harmonic phonons in HSE06 (as a correction to r2SCAN's) gives orthorhombic zinc germanium dinitride (ZnGeN2) (space group Pna2_1) a lattice vibrational entropy at 298 K from HSE06 harmonic phonons of 66.4 J/(mol K), a heat capacity at 298 K in the harmonic approximation (HSE06) of 70.0 J/(mol K), a high-to-low edge ratio of the lowest-lying vibrational band gap with the HSE06 hybrid functional (1 for a gapless spectrum) of 1.33, an ω_max(Γ) (HSE06, no LO-TO splitting) of 806 cm^-1, a minimum phonon frequency ω_min from the HSE06 hybrid functional (negative if imaginary, otherwise 0) of 0 cm^-1 and a lowest HSE06 optical phonon frequency at Γ (negative if imaginary) of 134 cm^-1. In the lab, ZnGeN2 (Pna21) shows a highest zone-centre phonon of 785.9 cm⁻¹ (single crystal, polarized micro-Raman). r²SCAN gives C2S (Ca2SiO4) (space group P2_1/c) a heat capacity C_v at 50 K of 14.0 J/(mol K), a heat capacity C_v at 100 K of 51.1 J/(mol K), a heat capacity C_v at 200 K of 100.1 J/(mol K), a heat capacity C_v at 298 K of 126.0 J/(mol K), a heat capacity C_v at 600 K of 157.5 J/(mol K) and a heat capacity C_v at 1000 K of 168.0 J/(mol K). Experimentally, it has a heat capacity of 128.6 J/(mol K) (298.15 K, evaluated compilation). PBEsol+DMFT gives TiFeCoSi (space group P4222) a coefficient of the T-linear term in the electronic heat capacity of 15.524 mJ/(mol K²). r²SCAN predicts that lanthanum dititanate (La2Ti2O7) (space group C2/m) has a lowest zone-center optical phonon frequency (negative if imaginary) of 79.49 cm^-1, a mean linear thermal expansivity at room temperature of 0.131 ppm/K, a mode-averaged Grüneisen parameter at room temperature of 0.016, a heat capacity at constant pressure (300 K) of 214.6 J/(mol K) and an entropy at 298.15 K of 250.2 J/(mol K). r2SCAN+rVV10 predicts that chalcopyrite lithium gallium ditelluride (LiGaTe2) (space group I-42d) has a phonon entropy S_ph(50 K) of 27.6 J/(mol K), a phonon entropy S_ph(100 K) of 62.0 J/(mol K), a phonon entropy S_ph(200 K) of 114.0 J/(mol K), a phonon entropy S_ph(298 K) of 149.6 J/(mol K), a phonon entropy S_ph(600 K) of 216.8 J/(mol K) and a phonon entropy S_ph(1000 K) of 267.2 J/(mol K). r2SCAN+U predicts that RbNi3(CO3)4 (space group R32) has an E_hull of 88 meV atom⁻¹, a DOS at the Fermi level of 0.26 per eV per atom, a band-structure Sommerfeld coefficient γ_band of 12.0 mJ/(mol K²) and a ρ of 3.92 g/cc. r²SCAN predicts that Sr4Cu3Si (space group Pmm2) has an E_hull of 57 meV atom⁻¹, an energy of cohesion of 3.10 eV atom⁻¹, a DOS at the Fermi level of 0.53 per eV per atom, a band-structure Sommerfeld coefficient γ_band of 10.00 mJ/(mol K²) and a ρ of 4.18 g/cc. r²SCAN predicts that TiTaB4 (space group Immm) has an E_hull of 4 meV atom⁻¹, an energy of cohesion of 7.17 eV atom⁻¹, a DOS at the Fermi level of 0.23 per eV per atom, a band-structure Sommerfeld coefficient γ_band of 3.24 mJ/(mol K²), a ρ of 8.54 g/cc and an E_form (SOC) of -0.935 eV atom⁻¹.